Cu4SnSb [R-3m] was studied in GGA-PBEsol, where its VRH Poisson's ratio equals 0.451, its polycrystalline longitudinal elastic wave velocity vl equals 3.752 km s⁻¹, its S-wave velocity of the polycrystalline material equals 1.121 km s⁻¹ and its Debye temperature from elastic wave velocities equals 149.5 K.
Within GGA-PBEsol, Ni3PtN [#221] is found to have a VRH Poisson's ratio of 0.369, a polycrystalline longitudinal elastic wave velocity vl of 5.449 km s⁻¹, a S-wave velocity of the polycrystalline material of 2.479 km s⁻¹ and a Debye temperature from elastic wave velocities of 379.6 K.
Within optPBE-vdW, LiTiRhSn [#216] is found to have a VRH Poisson's ratio of 0.301, a polycrystalline longitudinal elastic wave velocity vl of 5.248 km s⁻¹, a S-wave velocity of the polycrystalline material of 2.800 km s⁻¹ and a Debye temperature from elastic wave velocities of 371.7 K.
Within HSE06 hybrid DFT, rock-salt GaN [Fm-3m] is found to have a VRH Poisson's ratio of 0.230, a polycrystalline longitudinal elastic wave velocity vl of 7.949 km s⁻¹, a S-wave velocity of the polycrystalline material of 4.710 km s⁻¹ and a Debye temperature from elastic wave velocities of 738.0 K. Measurements on GaN (P63mc) find a Poisson's ratio of 0.23 (biaxial strain, survey of literature data, x-ray lattice strain), a longitudinal speed of sound of 7.799 km/s (single crystal, average of measured single-crystal elastic constants), a transverse speed of sound of 4.444 km/s (single crystal, average of measured single-crystal elastic constants) and a Debye temperature of 600 K (298 K).
ordered Hf0.5Zr0.5Al2 [#216] was studied in HSE06 hybrid DFT, where its VRH Poisson's ratio equals 0.173, its polycrystalline longitudinal elastic wave velocity vl equals 6.579 km s⁻¹, its S-wave velocity of the polycrystalline material equals 4.135 km s⁻¹ and its Debye temperature from elastic wave velocities equals 523.2 K.